CaHfGeO5 (space group C2/c) was studied in a hybrid's calculation of manganese's light (HSE06 ΔSCF on r2SCAN+U's structure, scaled to measurement), where its photon energy of Mn(II) emission equals 2.02 eV.
Within a hybrid's calculation of manganese's light (HSE06 ΔSCF on r2SCAN+U's structure, scaled to measurement), MgPtO3 (space group #148) (remark: relaxed in a mixed state, so perhaps too high) is found to have a photon energy of Mn(II) emission of 1.509 eV.
Within a hybrid's calculation of manganese's light (HSE06 ΔSCF on r2SCAN+U's structure, scaled to measurement), ZnSc2O4 (space group Fd-3m) is found to have a photon energy of Mn(II) emission of 2.476 eV.
clinopyroxene CaZnGe2O6 (space group C2/c) was studied in a hybrid's calculation of manganese's light (HSE06 ΔSCF on r2SCAN+U's structure, scaled to measurement), where its photon energy of Mn(II) emission equals 1.859 eV.
Sr2Ca2Be3(SO4)F12 (space group #81) was studied in a hybrid's calculation of manganese's light (HSE06 ΔSCF on r2SCAN+U's structure, scaled to measurement), where its photon energy of Mn(II) emission equals 2.6 eV.
Within a hybrid's calculation of manganese's light (HSE06 ΔSCF on r2SCAN+U's structure, scaled to measurement), Na3Mg2SbO6 (space group #12) is found to have a photon energy of Mn(II) emission of 1.587 eV.
Within a hybrid's calculation of manganese's light (HSE06 ΔSCF on r2SCAN+U's structure, scaled to measurement), TlMgF3 fluoroperovskite is found to have a photon energy of Mn(II) emission of 2.25 eV.
Within a hybrid's calculation of manganese's light (HSE06 ΔSCF on r2SCAN+U's structure, scaled to measurement), MgCd2SeS2 (space group Cc) is found to have a photon energy of Mn(II) emission of 2.16 eV.
Within a hybrid's calculation of manganese's light (HSE06 ΔSCF on r2SCAN+U's structure, scaled to measurement), Mg2ZnS3 (space group #36) is found to have a photon energy of Mn(II) emission of 2.189 eV.
Within a hybrid's calculation of manganese's light (HSE06 ΔSCF on r2SCAN+U's structure, scaled to measurement), Sr2La2Mg2TaSbO12 (space group #146) is found to have a photon energy of Mn(II) emission of 1.66 eV.